Calculations on Y2SiMoO8 [I-4] (+1.2% biaxial strain in the (001) plane) with r²SCAN yield a lattice constant a of 5.092 Å, a c of 10.90 Å, a D_calc of 5.052 g cm⁻³, a nearest-neighbor distance averaged over all atoms of 1.824 Å, a d_min(Mo–first shell) of 1.781 Å and a longest Mo–neighbour distance in the first coordination sphere of 1.781 Å.

Calculations on C14H4S12 [No. 2] with HSE06+D3 yield a lattice constant a of 6.332 Å, a unit cell dimension b of 6.522 Å, a c of 12.27 Å, a D_calc of 1.906 g cm⁻³, a nearest-neighbor distance averaged over all atoms of 1.432 Å and a d_min(C–first shell) of 1.083 Å.

With r²SCAN, we obtain for the Pb_Au defect in ordered K1.5Na0.5AuSb [No. 6] (1 of 8 replaced) a lattice constant a of 6.303 Å, a unit cell dimension b of 6.258 Å, a c of 6.802 Å, a mean distance between the dopant and its 2 nearest neighbours of 3.007 Å and a relative change in mean atomic volume of 1.401 %.

With HSE, we obtain for Cd1 O3 Sr2 [No. 139] a lattice constant a of 3.582 Å, a c of 14.86 Å, a D_calc of 5.846 g cm⁻³ and a nearest-neighbor distance averaged over all atoms of 2.377 Å.

Calculations on Ga3 Ge2 O10 Pr3 S3 [No. 190] with GGA-PBE yield a lattice constant a of 10.208 Å and a c of 7.456 Å.

With r²SCAN, we obtain for V10InGa [C2/m] (+1% biaxial strain in the (100) plane) a lattice constant a of 8.694 Å, a unit cell dimension b of 6.257 Å, a c of 6.624 Å, a D_calc of 6.806 g cm⁻³, a nearest-neighbor distance averaged over all atoms of 2.523 Å and a d_min(Ga–first shell) of 2.678 Å.

Calculations on W3ZrS6Te2 [Imm2] (-1% uniaxial strain along [001]) with r2SCAN+D3(BJ) yield a lattice constant a of 3.346 Å, a unit cell dimension b of 25.95 Å, a c of 5.749 Å, a D_calc of 7.254 g cm⁻³, a nearest-neighbor distance averaged over all atoms of 2.472 Å and a d_min(Te–first shell) of 2.721 Å.

Experiment gives LaH2 (Fm-3m) a = 5.667 Å (fluorite, X-ray diffraction). With vdW-DF3-opt2, we obtain for cubic LaH2 a lattice constant a of 5.626 Å.

With GGA-PBEsol, we obtain for the In_Pb defect (site 3 of 8) in ordered PbS0.625Se0.375 [No. 1] (1 of 16 replaced) a lattice constant a of 4.219 Å, a unit cell dimension b of 9.424 Å, a c of 11.12 Å and a relative change in mean atomic volume of -1.293 %.

In the lab, Ga2 S4 Sr1 (Fddd) shows a = 12.222, b = 20.501, c = 20.843 Å (orthorhombic layered, single crystal, 293 K, Fddd setting, single-crystal XRD, on the paper's own axes). Calculations on Ga2 S4 Sr1 [No. 70] with vdW-DF3-opt2 yield a lattice constant a of 12.245 Å, a unit cell dimension b of 20.486 Å and a c of 20.752 Å.

With GGA-PBEsol, we obtain for Hf1 Ni1 Ru1 Si2 [No. 119] a lattice constant a of 3.785 Å, a c of 9.856 Å, a D_calc of 9.276 g cm⁻³ and a nearest-neighbor distance averaged over all atoms of 2.424 Å.

With HSE, we obtain for ordered In0.4Al0.6P [No. 119] (at 1 GPa) a lattice constant a of 3.971 Å, a c of 28.10 Å, a D_calc of 3.488 g cm⁻³, a nearest-neighbor distance averaged over all atoms of 2.404 Å and a mean distance d_avg of the 4 nearest atoms from the P site of 2.434 Å.